Simulation summary

vdW-DF3-opt2 run on CdCl2 (R-3m, rhombohedral) finished: a-axis lattice constant = 3.841 angstrom, unit-cell edge length c = 17.369 angstrom [experiment: a = 3.846, c = 17.479 Å]
revTPSS run on Sr2Si5N8 (Pmn2_1, orthorhombic) finished: a-axis lattice constant = 5.716 angstrom, unit-cell edge length b = 6.861 angstrom, unit-cell edge length c = 9.347 angstrom
HSE06+D3 run on gahnite (ZnAl2O4) finished: a-axis lattice constant = 8.023 angstrom [experiment: a = 8.078 Å (cubic)]
rev-vdW-DF2 run on Nd3Ga3Ge2O10S3 (P-62c, hexagonal) finished: a-axis lattice constant = 10.080 angstrom, unit-cell edge length c = 7.360 angstrom [experiment: a = 10.016, c = 7.337 Å (hexagonal, single crystal)]
DFT-PBEsol run on In2AlPAs2 (Imm2, orthorhombic) finished: a-axis lattice constant = 4.144 angstrom, unit-cell edge length b = 4.162 angstrom, unit-cell edge length c = 17.63 angstrom, ρ = 4.776 g/cc, average nearest-neighbour interatomic distance = 2.513 angstrom
DFT-r2SCAN run on Ti3Pt3GeSi2 (Imm2, orthorhombic) finished: a-axis lattice constant = 4.166 angstrom, unit-cell edge length b = 12.50 angstrom, unit-cell edge length c = 5.895 angstrom, ρ = 9.276 g/cc, average nearest-neighbour interatomic distance = 2.525 angstrom
r2SCAN+rVV10 run on SnSi4C (P3m1, trigonal), under biaxial strain of -3% in the (0001) plane finished: a-axis lattice constant = 3.302 angstrom, unit-cell edge length c = 21.88 angstrom, ρ = 3.908 g/cc, average nearest-neighbour interatomic distance = 2.159 angstrom, shortest Sn–neighbor distance in the first coordination shell = 2.345 angstrom, longest Sn–X distance (X = first-shell neighbor) = 2.645 angstrom
DFT-r2SCAN run on LiMgCu12Al2 (Imm2), +0.8% biaxial strain in the (010) plane finished: a-axis lattice constant = 5.207 angstrom, unit-cell edge length b = 8.416 angstrom, unit-cell edge length c = 8.984 angstrom, ρ = 7.151 g/cc, average nearest-neighbour interatomic distance = 2.552 angstrom, shortest Li–neighbor distance in the first coordination shell = 2.563 angstrom
DFT-HSE06 run on cubic Si3N4, under biaxial strain of +3% in the (111) plane finished: a-axis lattice constant = 7.850 angstrom, ρ = 3.856 g/cc, average nearest-neighbour interatomic distance = 1.828 angstrom, shortest Si–neighbor distance in the first coordination shell = 1.769 angstrom, longest Si–X distance (X = first-shell neighbor) = 1.909 angstrom, out-of-plane strain normal to (111) = -0.644 % [experiment: unstrained Si3N4 (cubic spinel (c-Si3N4), Fd-3m): a = 7.735 Å (300 K, synchrotron x-ray powder diffraction); unstrained Si3N4 (cubic spinel, Fd-3m): density 4 g/cm³ (X-ray density, X-ray diffraction)]
DFT-r2SCAN run on CaSc2ZrO6 (R3, rhombohedral), at p = 2.5 GPa finished: a-axis lattice constant = 5.456 angstrom, unit-cell edge length c = 14.34 angstrom, ρ = 4.276 g/cc, average nearest-neighbour interatomic distance = 2.074 angstrom, shortest O–neighbor distance in the first coordination shell = 2.029 angstrom, longest O–X distance (X = first-shell neighbor) = 2.456 angstrom
DFT-HSE06 run on olivine-type Cd2GeO4 (Pnma, orthorhombic) finished: a-axis lattice constant = 11.241 angstrom, unit-cell edge length b = 6.602 angstrom, unit-cell edge length c = 5.210 angstrom [experiment: a = 11.12, b = 6.57, c = 5.19 Å (diffraction, on the paper's own axes)]
DFT-r2SCAN run on Mo3AlGa2Sb3 (Fmm2, orthorhombic), under biaxial strain of -2.4% in the (100) plane finished: a-axis lattice constant = 4.937 angstrom, unit-cell edge length b = 14.32 angstrom, unit-cell edge length c = 8.396 angstrom, ρ = 9.169 g/cc, average nearest-neighbour interatomic distance = 2.722 angstrom, shortest Sb–neighbor distance in the first coordination shell = 2.711 angstrom